Calculated properties

Calculations on a Hf1 Ru2 Si1(110) slab (space group Fm3̄m, cubic) (terminated by Hf1 Ru2 Si1 over Hf1 Ru2 Si1, from the bulk band edges) with hybrid DFT (HSE06) yield a surface electron affinity of 2.95 eV. With DFT (r2SCAN), we obtain for Cu2 In1 Mg3 (space group P4/mmm, tetragonal) ((001) biaxial strain, ε_∥ = +1.5%, ε_⊥ = 0) a mean distance to the nearest neighbour of 2.792 Å and a shortest distance from In to its first shell of neighbours of 3.145 Å. Calculations on Au4 La2 O2 Ti1 (space group Cmcm, orthorhombic) with DFT (r2SCAN) (remark: the magnetic order is undecided) yield a largest atomic moment of 1.04 μB, a magnetisation of 0.08 T, a size of the spin polarisation at Fermi level of 41 % and a lead of parallel spins over the best other order of 1 meV per magnetic atom. Calculations on Cr1 Mn1 W2 (space group Fm3̄m, cubic) with hybrid DFT (HSE06) (remark: doubtful) yield an elastic Debye temperature of 460.3 K. Calculations on Ga3Ge (space group Fm-3m) with DFT (r2SCAN) yield an electrons per atom (filled shells, Ga 4s) of 1.3, a band centre from the Fermi level (filled shells, Ga 4s) of -5.10 eV, an electrons per atom (filled shells, Ga 4p) of 1.7, a band centre from the Fermi level (filled shells, Ga 4p) of -4.70 eV, an electrons per atom (filled shells, Ge 4s) of 1.6 and a band centre from the Fermi level (filled shells, Ge 4s) of -7.39 eV. With r2SCAN+rVV10, we obtain for Au2 Ba8 Ni1 (space group C2/m, monoclinic) a computed band gap of 0.00 eV. With DFT (r2SCAN), we obtain for Cd1 Er1 (space group Pm3̄m, cubic) an interband ε2 (0.5 eV) of 4.3, an interband ε2 (0.75 eV) of 3.9, an interband ε2 (1 eV) of 15, an interband ε2 (1.25 eV) of 23, an interband ε2 (1.5 eV) of 22 and an interband ε2 (2 eV) of 16. Calculations on Au1 Te3 Y4 (space group Cmmm, orthorhombic) with r2SCAN+rVV10 yield an interband ε2 (0.5 eV) of 31, an interband ε2 (0.75 eV) of 25, an interband ε2 (1 eV) of 17, an interband ε2 (1.25 eV) of 11, an interband ε2 (1.5 eV) of 8.9 and an interband ε2 (2 eV) of 7.5. Calculations on Cu₂C₄N₂H₄IBr (space group P1, triclinic) with DFT (LDA) (remark: doubtful) yield a hole mass (harmonic mean over directions) of 1.146 m_e. With r2SCAN+U, we obtain for Mo2 Ni1 O8 Pb1 (space group P3̄m1, trigonal) an energy of formation of -1.76 eV per atom. Calculations on Na2AgF4 (space group P21/c) with GW (G0W0@r2SCAN) yield a computed least direct gap of 4.63 eV, a quasiparticle weight at valence top of 0.77 and a quasiparticle weight at conduction bottom of 0.77. With DFT (r2SCAN), we obtain for C2 Mn5 (space group C2/c, monoclinic) (remark: metallic, and in good metals electrons carry most of the heat) a bulk over shear modulus of 1.74, a longitudinal sound speed of 5.98 km/s, a transverse sound speed of 3.41 km/s, a mean sound speed of 3.79 km/s, a Debye temperature of 518 K and a minimum lattice thermal conductivity of 1.5 W/(m K). With r2SCAN+U, we obtain for F6 In2 Mg1 V1 (space group Fm3̄m, cubic) a mean Bader basin volume (Mg) of 4.5 Å³, a mean Bader basin volume (In) of 23.0 Å³, a mean Bader basin volume (V) of 10.2 Å³ and a mean Bader basin volume (F) of 13.3 Å³. With HSE06 with spin–orbit coupling, we obtain for holes in ZnSc2Se4 (space group Fd-3m) a highest power factor over relaxation time (300 K) of 5.6 ×10¹⁰ W/(m K² s), a highest power factor over relaxation time (600 K) of 15 ×10¹⁰ W/(m K² s) and a highest power factor over relaxation time (900 K) of 28 ×10¹⁰ W/(m K² s). With DFT (r2SCAN), we obtain for Hf2 N2 S1 (space group P3̄m1, trigonal) a hole mass (in the ab plane) of 0.59 m_e and a hole mass (along c) of 0.35 m_e. With r2SCAN with spin–orbit coupling, we obtain for F6 Ir1 Rb2 (space group P3̄m1, trigonal) a magnetic anisotropy constant of -16.5 MJ/m³ and a magnetic anisotropy energy of -15 meV per magnetic atom. Calculations on tricopper nitride (space group Pm3̄m, cubic) with PBEsol+D3(BJ) (remark: without LO-TO splitting) yield a top optical phonon of 729 cm⁻¹. Experiment gives Cu3N (cubic anti-ReO3, Pm-3m) a highest zone-centre phonon of 629.1 cm⁻¹ (film, FTIR reflectivity and transmissivity). With r2SCAN+rVV10, we obtain for Au1 Na2 Sb1 (space group Cmcm, orthorhombic) a net moment of 0.00 μB per atom. Calculations on a neutral missing vanadium atom in vanadium(II) oxide (space group Pmmn, orthorhombic) (V-rich) with r2SCAN+U yield a defect formation energy of 0.95 eV. With EV93, we obtain for CaCuP (space group Amm2) a density of states within about 0.4 eV of the Fermi level of 0.246 states/eV per atom. With r2SCAN+rVV10, we obtain for Bi12 Pd4 Sr1 (space group Im3̄, cubic) a unscreened plasma energy of free electrons of 3.67 eV, a lowest plasmon of 12.78 eV, a plasmonic quality −ε1/ε2 at 633 nm of 0.47, a sunlight absorbed by an opaque piece of 34 %, a daylight through a 10 nm film of 22 % and a mean interband ε2 from 800 to 2500 nm of 50. Calculations on antiperovskite SrPt₃P with DFT (r2SCAN) yield a states at the Fermi level of 0.44 per eV per atom. With DFT (r2SCAN), we obtain for Ga1 Na1 P1 (space group C2/m, monoclinic) a mean Bader charge (Na) of 0.83 e, a mean Bader charge (Ga) of 0.53 e and a mean Bader charge (P) of -1.36 e. With r2SCAN+rVV10, we obtain for Ag1 Cl4 Cs2 Cu1 (space group Fddd, orthorhombic) an energy above hull of 47 meV/atom, a cohesive energy of 3.23 eV/atom and a density of 4.03 g/cm³.